Calculated properties

HSE06+D3(BJ) gives a freestanding sheet of monoclinic ordered Sb2Se0.5Te2.5 (P2/m, No. 10) (layer count 2) a theoretical E_gap of 0.7 eV. rev-vdW-DF2 predicts that rhombohedral germanium(IV) selenide (GeSe2) (R-3m, No. 166) has a theoretical E_gap of 0.0 eV. In the lab, GeSe2 (amorphous) shows an optical gap of 2.18 eV (298 K, Tauc gap). r2SCAN predicts that cubic Ti2TaGe (Fm-3m, No. 225) has a theoretical E_gap of 0.0 eV. HSE06 gives FrAmCl6 (R-3m) a theoretical E_gap of 1.4 eV. r2SCAN gives orthorhombic LaScO3 (Pnma) a theoretical E_gap of 4.5 eV. In experiments on it, the band gap is 6.0 eV (onset of optical conductivity). r2SCAN+U+rVV10 predicts that trigonal LiTl3Mn2Cl8 (P-3m1, No. 164) has a theoretical E_gap of 4.1 eV. HSE06 gives AuGaS2 (Cc) a theoretical E_gap of 2.1 eV. HSE06 predicts that rhombohedral ordered Na0.8Cs0.2H (R-3m, No. 166) has a theoretical E_gap of 3.1 eV. HSE03 predicts that triclinic HgGa2S2Se2 (P1, No. 1) has a theoretical E_gap of 2.0 eV. HSE06 gives orthorhombic ferrous tungstate (FeWO4) (Cmmm, No. 65) a theoretical E_gap of 0.7 eV. HSE06 predicts that orthorhombic neptunium(III) chloride (NpCl3) (Cmcm, No. 63) has a theoretical E_gap of 3.4 eV. GW (G0W0 from HSE06) predicts that tetragonal ordered Si0.5Sn0.5 (I-4, No. 82) ((001) in-plane biaxial strain of +0.8%) has a theoretical E_gap of 1.0 eV.